| crystal | symmetry | system | theory | remark | result | experiment |
|---|---|---|---|---|---|---|
| rhombohedral yttrium scandate | R3c, No. 161 | - | r2SCAN meta-GGA | - | a-axis length 5.571 Å; lattice constant c 14.41 Å; density ρ 4.678 g/cm³; average nearest-neighbor distance 2.105 Å | YScO3 (perovskite, Pnma): density 4.931 g/cm³ (from unit-cell volume) |
| trigonal Zn₂SeTe | P3m1, No. 156 | Ga_Zn (next to 1 Se and 3 Te), site fraction 1/18 | r2SCAN meta-GGA | - | a-axis length 4.176 Å; lattice constant c 6.860 Å; avg. dopant–NN distance (4 neighbors) 2.640 Å; ΔV_atom/V_atom 1.007 % | - |
| orthorhombic CoAgInBi | Pmn2₁, No. 31 | under uniaxial strain of -1.5% in the [100] direction | r2SCAN meta-GGA | - | a-axis length 3.268 Å; lattice parameter b 7.164 Å; lattice constant c 6.986 Å; density ρ 9.963 g/cm³; average nearest-neighbor distance 2.662 Å; shortest In nearest-neighbour distance 2.631 Å | - |
| triclinic Zn₂In₂GaGe | P1, No. 1 | - | r2SCAN meta-GGA | - | a-axis length 4.053 Å; lattice parameter b 5.222 Å; lattice constant c 6.310 Å; density ρ 6.986 g/cm³; average nearest-neighbor distance 2.681 Å | - |
| monoclinic CsCdInTe₃ | C2/c, No. 15 | - | DFT (PBE) | - | a-axis length 12.850 Å; lattice parameter b 12.850 Å; lattice constant c 24.929 Å; lattice parameter β 97.41 ° | - |
| tetragonal Sc₃TaCo₄ | P4/mmm, No. 123 | Ru_Co (8-fold site), site fraction 1/16 | DFT (PBEsol) | - | a-axis length 3.074 Å; lattice constant c 12.38 Å; avg. dopant–NN distance (8 neighbors) 2.682 Å; ΔV_atom/V_atom 0.430 % | - |
| tetragonal La₂RhPt₃Sn₄ | P-4m2, No. 115 | at a pressure of 2 GPa | r2SCAN meta-GGA | - | a-axis length 4.541 Å; lattice constant c 10.75 Å; density ρ 10.80 g/cm³; average nearest-neighbor distance 2.798 Å; shortest Rh nearest-neighbour distance 2.642 Å; longest Rh bond length in the first coordination shell 2.642 Å | - |
| tetragonal BaCu₂O₂ | I4₁/amd, No. 141 | at a pressure of 3 GPa | r2SCAN meta-GGA | - | a-axis length 5.625 Å; lattice constant c 10.04 Å; density ρ 6.201 g/cm³; average nearest-neighbor distance 1.981 Å; shortest O nearest-neighbour distance 1.827 Å; longest O bond length in the first coordination shell 1.827 Å | BaCu2O2 (I41/amd) at ambient pressure: a = 5.722, c = 10.064 Å (diffraction) |
| tetragonal RbMg₄Sb₃ | P4/mmm, No. 123 | under uniaxial strain of +1% in the [001] direction | HSE06 hybrid DFT | - | a-axis length 4.708 Å; lattice constant c 11.43 Å; density ρ 3.593 g/cm³; average nearest-neighbor distance 2.995 Å; shortest Sb nearest-neighbour distance 2.819 Å; longest Sb bond length in the first coordination shell 2.985 Å | - |
| tetragonal Ta₂Mo | P4/mmm, No. 123 | - | r2SCAN meta-GGA | - | a-axis length 3.228 Å; lattice constant c 9.847 Å; density ρ 14.82 g/cm³; average nearest-neighbor distance 2.786 Å | - |
| CoNiCl6 | P-31m | +1% uniaxial strain along [0001] | rev-vdW-DF2 | - | a-axis length 5.877 Å; lattice constant c 5.695 Å; density ρ 3.220 g/cm³; average nearest-neighbor distance 2.247 Å; shortest Co nearest-neighbour distance 2.240 Å; longest Co bond length in the first coordination shell 2.240 Å | - |
| monoclinic Ti₂MoAl₃ | P2/m, No. 10 | - | r2SCAN meta-GGA | - | a-axis length 4.057 Å; lattice parameter b 4.213 Å; lattice constant c 5.837 Å; density ρ 4.838 g/cm³; average nearest-neighbor distance 2.700 Å; average distance from Mo to its 12 nearest neighbors 2.795 Å | - |
| tetragonal Ga₂AlN₃ | I-4m2, No. 119 | under uniaxial strain of +0.8% in the [110] direction | r2SCAN meta-GGA | - | a-axis length 3.164 Å; lattice constant c 13.31 Å; density ρ 5.193 g/cm³; average nearest-neighbor distance 1.922 Å; shortest N nearest-neighbour distance 1.896 Å; longest N bond length in the first coordination shell 1.954 Å | - |
| orthorhombic barium disilicide | Pnma, No. 62 | Se_Si (site 3 of 3), site fraction 1/16 | HSE06 hybrid DFT | - | a-axis length 9.023 Å; lattice parameter b 6.851 Å; lattice constant c 11.61 Å; avg. dopant–NN distance (3 neighbors) 2.885 Å; ΔV_atom/V_atom 2.161 % | - |
| cubic MgLa₃O | Pm-3m, No. 221 | - | r2SCAN meta-GGA | - | a-axis length 5.124 Å; density ρ 5.640 g/cm³; average nearest-neighbor distance 2.774 Å | - |
| triclinic PdTe₆Br₂ | P-1, No. 2 | - | rev-vdW-DF2 | doubtful | a-axis length 4.191 Å | - |